Simulation summary

When CsPrMgCd2S5 (space group P3m1) is calculated with r²SCAN (remark: 4f levels left out), the computed band gap is 2.44 eV.
When CaCo₃O(PO₄)₃ (space group P2₁/m, monoclinic) is calculated with r2SCANh, the computed band gap is 1.72 eV.
When Cd8SeTe7 (space group P-42m) (on the lattice of Hg8SeTe7) is calculated with HISS, the computed band gap is 1.86 eV.
When Au₅Cu (space group P6̄2m, hexagonal) (on the lattice of Au5Ag) is calculated with HSE, the computed band gap is 0.00 eV.
We ran r²SCAN on TaFeNiAl (space group F4̄3m, cubic) (on the lattice of TaFeIrAl) and found that its computed band gap is 0.00 eV.
We ran HSE on CuScSn₂Se₅ (space group Cmc2₁, orthorhombic) and found that its computed band gap is 0.00 eV.
When Na₂GaBSe₄ (space group I4̄, tetragonal) is calculated with HSE, the computed band gap is 3.11 eV.
When Rb2TlNi3F12 (space group R-3m) is calculated with HSE, the computed band gap is 0.00 eV.
When Cs₂LiAlSb₂ (space group Ibam, orthorhombic) is calculated with HSE, the computed band gap is 1.61 eV.
We ran HSE on SrMnIrO₆ (space group P312, trigonal) and found that its computed band gap is 1.79 eV.
When Cs₃PtO₂ (space group Pnnm, orthorhombic) is calculated with r2SCAN+rVV10, the computed band gap is 0.25 eV.
We ran r²SCAN on Sr₅Al (space group R32, rhombohedral) (on the lattice of Sr5Mg) and found that its computed band gap is 0.00 eV.
We ran HSE on K₈Na₃LiP₄ (space group Imm2, orthorhombic) and found that its computed band gap is 1.11 eV.
We ran HSE on ScTa₅ (space group P6̄2m, hexagonal) and found that its computed band gap is 0.00 eV.
When rock-salt NaBr (space group Fm-3m) (on the r2SCAN+rVV10 structure) is calculated with QSGW with the vertex, the computed band gap is 7.40 eV. Measurements on NaBr (Fm-3m) find a band gap of 7.5 eV (NaCl structure, approximate value).
We ran DD-r2SCANH on C₄H₁₀Se (space group P2₁, monoclinic) (at 1 GPa) and found that its computed band gap is 6.16 eV.
We ran HSE on SrYCr₂O₈ (space group F222, orthorhombic) and found that its computed band gap is 1.48 eV.
We ran HSE on InGa₅BP₇ (space group R3m, rhombohedral) and found that its computed band gap is 0.72 eV.
We ran PBE0+SOC on Zn4SSe3 (space group Cm) and found that its computed band gap is 3.00 eV.
When ilmenite-type MnNiO₃ (space group R3̄, rhombohedral) is calculated with HSE, the computed band gap is 3.40 eV. Experimentally, MnNiO3 (rhombohedral, R-3) has a band gap of 2.2 eV (nanostructure, UV-visible absorption).
When EuMn(CO₃)₂ (space group R3̄, rhombohedral) is calculated with HSE, the computed band gap is 3.06 eV.
When InGaAl₄P₆ (space group P3m1, trigonal) is calculated with GW (G₀W₀@r2SCAN), the computed band gap is 2.09 eV.
We ran r2SCAN+U on Fr₂NaCeBr₆ (space group Fm3̄m, cubic) and found that its computed band gap is 2.12 eV.
We ran B1WC on GaAlSe₃ (space group Cmc2₁, orthorhombic) and found that its computed band gap is 2.66 eV.
When ScAu4Zn3 (space group P4/mmm) is calculated with GGA-PBEsol, the computed band gap is 0.00 eV.
We ran HSE on MgZn₄Se₅ (space group I4̄m2, tetragonal) (on the lattice of MgZn4S5) and found that its computed band gap is 3.27 eV.
When tetragonal SrHfO3 (space group I4/mcm) is calculated with DD-RSH-CAM, the computed band gap is 6.82 eV. In experiments on SrHfO3 (cubic perovskite, Pm-3m), the band gap is 6.1 eV.
When Li₂SnF₆ (space group P3̄1m, trigonal) is calculated with r2SCAN+rVV10, the computed band gap is 6.29 eV.
When KIrS2 (space group P-3m1) is calculated with HSE, the computed band gap is 2.39 eV.
We ran TASK on Zr₂InAl (space group P4/mmm, tetragonal) and found that its computed band gap is 0.00 eV.
We ran HSE on Mg2C (space group Fm-3m) (+2.25% biaxial strain in the (110) plane, other dimensions held) and found that its computed band gap is 1.31 eV.
We ran GGA-PBEsol on Hf₃Nb₃Sn₂ (space group R32, rhombohedral) (1 + 1 superlattice) and found that its computed band gap is 0.00 eV.